Ni2AuSn4 (R-3m), W substituting for Sn (10-fold site), 1 in 16 / PBEsol / density of states within about 0.4 eV of the Fermi level: 0.403 states/eV per atom
Mn2Pt9Bi (P4/mmm) / r2SCAN / quadrupole coupling size (Bi): 188 MHz / highest NQR line (Bi): 31.3 MHz
tetragonal BaCaSc₂F₁₀ (I4/mmm) / r2SCAN / distance to the next valence band: 0.00 eV
ErYNCl3 (C2/m) / r2SCAN+rVV10 (remark: 4f levels left out) / energy above hull: 0.0 meV/atom / density: 4.77 g/cm³
α-silver gallate (R3̄m), (011̄2) slab / r2SCAN+rVV10 / surface ionization energy: 5.5 eV
AuSn4Sb3 (Pmn21), (010) surface, 8.0 Å film / HSE06 / calculated smallest direct gap: 0.769 eV
tetragonal lanthanum scandium oxide (P4₂mc) / HSE06 / calculated band gap: 5.6 eV; vs lab value: LaScO3 (Pnma): band gap = 6.0 eV (onset of optical conductivity)
C18H28N2O2 (P-1) / r2SCAN+rVV10 / mean Bader basin volume (C): 8.5 Å³ / mean Bader basin volume (H): 6.4 Å³ / mean Bader basin volume (O): 16.8 Å³ / mean Bader basin volume (N): 10.1 Å³
tetragonal Mg₄VO₅ (I4/m) / r2SCAN+U and HSE06 / highest polar longitudinal frequency: 705 cm-1
hexagonal ScZn₃ (P6₃/mmc), lattice parameters set to TiZn₃ values / r2SCAN / mean distance to the nearest neighbour: 2.664 Å / mean distance from the Sc site to its 12 nearest neighbours: 2.753 Å
orthorhombic Ta₄NbRu (Cmmm) / r2SCAN / formation energy: -0.2 eV/atom
hexagonal Ba₃Te₂O₉ (P6₃/mmc), C_O defect, 6h position, fractional coordinates 0.86, 0.71, 0.25 / r2SCAN with HSE06 band edges / transition level above valence band (+2/+1): 3.27 eV / transition level below conduction band (+2/+1): 1.23 eV
orthorhombic KEuZnTe₃ (Cmcm) / r2SCAN+rVV10 / mean Bader basin volume (K): 22.5 Å³ / mean Bader basin volume (Eu): 20.0 Å³ / mean Bader basin volume (Zn): 16.7 Å³ / mean Bader basin volume (Te): 47.3 Å³
trigonal LuAgTe₂ (P3̄m1) / r2SCAN+rVV10 / energy above hull: 8 meV/atom / cohesive energy: 4.18 eV/atom / density: 8.14 g/cm³ / formation energy with spin-orbit coupling: -0.980 eV/atom; vs lab value: LuAgTe2 (trigonal, CuScS2 type, P3m1): density = 8.06 g/cm³ (X-ray)
orthorhombic BaHfTe₃ (Pnma) / r2SCAN+rVV10 shifted to the HSE06 gap / refractive index at long wavelengths: 3.56 / electronic permittivity: 12.7 / refractive index at 589 nm: 3.91 / birefringence at long wavelengths: 0.756 / birefringence at 589 nm: 0.247 / onset of direct absorption at 1 per μm: 0.35 eV
orthorhombic ordered Sn₀.₅Ge₀.₂Si₀.₃ (Imm2), Va_Ge[0] defect (site 2 of 2), 30-atom simulation cell, with respect to the elemental phases / PET-OMat-S (machine-learned potential) / formation energy: 1.6 eV
hexagonal platinum disulphide (P6₃mc) / HSE06 / calculated band gap: 1.6 eV; vs lab value: PtS2 (P-3m1): band gap = 0.95 eV
trigonal TiMo₃Mn₆Ge₂ (P3m1), double counting: fixed, bands: r2scan, kelvin: 600 / r2SCAN+DMFT at 600 K with a fixed double counting, paramagnetic / paramagnet's gap by DMFT: 0.0 eV / paramagnet's largest lasting local moment along one axis by DMFT: 1.19 μB / largest instantaneous local moment along one axis by DMFT: 2.26 μB
cubic RhSn₂ (Fm3̄m) / LDA / density of states within about 0.2 eV of the Fermi level: 0.403 states/eV per atom / mean Fermi velocity: 8.174 10⁵ m/s
orthorhombic Ag₃TaSe₂S₂ (Cmm2) / r2SCAN / refractive indices for light polarised (along a): 2.202 / refractive indices for light polarised (along b): 2.233 / refractive indices for light polarised (along c): 2.202
monoclinic zinc pyroarsenate (C2/c), Hᵢ defect / r2SCAN with HSE06 band edges / unpaired electrons (charge +1): 0.00 / unpaired electrons (charge 0): 1 / unpaired electrons (charge -1): 0.00
orthorhombic NH₄PH₂S₂ (Cmme) / r2SCAN+rVV10 shifted to the HSE06 gap / onset of direct absorption at 1 per μm: 4.19 eV / calculated onset above band gap: 0.06 eV / onset of direct absorption at 10 per μm: 4.48 eV / direct absorption at 589 nm: 0.00 per μm / efficiency of an ideal solar cell 0.5 μm thick by direct absorption: 0.0 %
monoclinic LaY₂Ni₄Al₂ (C2/m) / r2SCAN / superconducting temperature at other mu star (0.10): 0.71 K / superconducting temperature at other mu star (0.16): 0.11 K
orthorhombic NbGeO₄ (Cmmm), -1% (001) biaxial strain / SCAN / density of states within about 0.2 eV of the Fermi level: 0.229 states/eV per atom